Computed values

r2SCANh run on stannite copper zinc germanium selenide (remark: doubtful) finished: calculated widest gap near the Fermi level = 0.777 eV [expt.: Cu2ZnGeSe4 (phase not stated): band gap = 1.57 eV (300 K, direct, average or recommended value)]
r2SCAN0 run on InAl5P2As4 in Pm, neutral O interstitial, 24-atom cell finished: calculated widest gap near the Fermi level = 2.830 eV, calculated gap between filled and empty levels = 2.830 eV
r²SCAN run on S3Te5Zn8 in Pm, Al replacing Zn (site 6 of 8), 1/16 substitution finished: calculated widest gap near the Fermi level = 1.110 eV, calculated gap between filled and empty levels = 0.000 eV
HSE06 run on GeSi11 in P31m, neutral Li at an interstitial site, calculated in a cell of 36 atoms finished: calculated widest gap near the Fermi level = 0.874 eV, calculated gap between filled and empty levels = 0.000 eV
HSE06 run on lithium orthoniobate in I-43m, Sr replacing Nb, 1/4 substitution (remark: doubtful) finished: calculated widest gap near the Fermi level = 2.830 eV
PBEsol run on CaMg2Al2N4 (calcium magnesium aluminum nitride) in Cm finished: calculated widest gap near the Fermi level = 2.189 eV, calculated gap between filled and empty levels = 2.189 eV
HSE06 run on magnesium metavanadate in C2/m, neutral Mg vacancy, calculated in a cell of 54 atoms finished: calculated widest gap near the Fermi level = 2.491 eV, calculated gap between filled and empty levels = 0.435 eV, net spin moment of the cell = 2 μB, largest spin moment on one atom = 0.616 μB
LDA run on Al6BP7 in R3m, neutral Al vacancy (site 6 of 6), calculated in a cell of 56 atoms finished: calculated widest gap near the Fermi level = 0.227 eV, calculated gap between filled and empty levels = 0.000 eV
TASK run on Cd3Se3Te2Zn2 in P1, Bi replacing Se (next to 4 Cd), 1/9 substitution finished: calculated widest gap near the Fermi level = 1.387 eV, calculated gap between filled and empty levels = 0.000 eV
RS-DDH run on Al4As5In4P3 in Cm, neutral As antisite on the Al site (next to 2 As and 2 P), calculated in a cell of 32 atoms finished: calculated widest gap near the Fermi level = 0.731 eV, calculated gap between filled and empty levels = 0.731 eV
HSE06 run on Cu2LaLuO2Se2 in P4mm, As replacing Se (site 2 of 2), 1/8 substitution finished: calculated widest gap near the Fermi level = 1.720 eV, calculated gap between filled and empty levels = 0.000 eV
r2SCAN+D3(BJ) run on Al3As3GaP in P3m1, Sb replacing P, 1/4 substitution finished: calculated widest gap near the Fermi level = 1.510 eV, calculated gap between filled and empty levels = 1.510 eV
PBEsol run on tetragonal lanthanum vanadate, Li replacing vanadium, 1/6 substitution finished: calculated widest gap near the Fermi level = 2.506 eV, calculated gap between filled and empty levels = 0.000 eV [expt.: LaVO4 (P21/c): optical gap = 3.4 eV (roughly, from a Tauc plot that assumes an indirect gap, at room temperature, by diffuse reflectance, on a polycrystal)]
GFN1-xTB (tight binding) run on Pt2S3Se, neutral S antisite on the Se site in a sheet, calculated in a cell of 36 atoms finished: calculated widest gap near the Fermi level = 1.320 eV, calculated gap between filled and empty levels = 1.320 eV
HSE06 run on MgCd4Zn3S8 in P3m1, In substituting for Zn (site 3 of 3), 16.7% In (remark: doubtful: the moment doesn't fit the electron count, so bands are partly filled on this k-mesh) finished: calculated widest gap near the Fermi level = 0.833 eV, calculated gap between filled and empty levels = 0.000 eV, net spin moment of the cell = 0.778 μB, largest spin moment on one atom = 0.240 μB
PBE0 run on Cd3Hg3S5Te in P3m1 (remark: doubtful: the k-mesh, or the interpolation on it, may be too coarse) finished: calculated widest gap near the Fermi level = 0.394 eV, calculated gap between filled and empty levels = 0.394 eV